DFT results

compound	space group	functional	result	expt.
SrLa2Y	R3m	r²SCAN	magnetization 0.037 T; spin polarization at the Fermi level 1 %	-
sodium copper uranium sulfide Na₃Cu₂US₆	C2/m	r²SCAN	magnetization 0.042 T; spin polarization at the Fermi level -20 %	-
Ti (titanium)	Cmcm	r²SCAN	magnetization 0.005 T; spin polarization at the Fermi level -18 %	-
lithium lead neptunium bromide LiPbNpBr₆	P3̄1c	r2SCAN+rVV10	magnetization 0.16 T	-
TaCoNi₄ intermetallic	F4̄3m	r²SCAN	magnetization 0.35 T; spin polarization at the Fermi level -14 %	-
CrCo₂Ir intermetallic	Amm2	r²SCAN	magnetization 0.22 T; spin polarization at the Fermi level -39 %	-
MoSe6ICl6	P-1	r2SCAN+U+rVV10	magnetization 0.030 T	-
C14 Fe₂Sc	-	r²SCAN	magnetization 0.91 T; spin polarization at the Fermi level -50 %	net moment = 0.967 μB/atom (at 4.2 K, by magnetometry)
iron germanide Fe₅Ge₂	C2/m	r²SCAN	magnetization 1.75 T; spin polarization at the Fermi level -39 %	-
rubidium plutonium telluride RbPuTe₂	R3̄m	r2SCAN+rVV10	magnetization 0.38 T	-
CrMn₂Co intermetallic	Fm3̄m	r²SCAN	magnetization 1.15 T; spin polarization at the Fermi level 100 %	-
CeYBr6	C2/m	r2SCAN+rVV10	magnetization 0.042 T	-
Cr₃Fe₃Li₄Nb₂O₁₆	Cm	r2SCAN+U	magnetization 0.32 T	-
MnAlCr2Se6	R3	r²SCAN	magnetization 0.57 T; spin polarization at the Fermi level 100 %	-
C₂₈H₂₄Cl₂CuN₁₆O₈	P1̄	r2SCAN+rVV10	magnetization 0.015 T	-
CoPd₂Pt₅ intermetallic	Fmmm	r²SCAN	magnetization 0.42 T; spin polarization at the Fermi level -26 %	-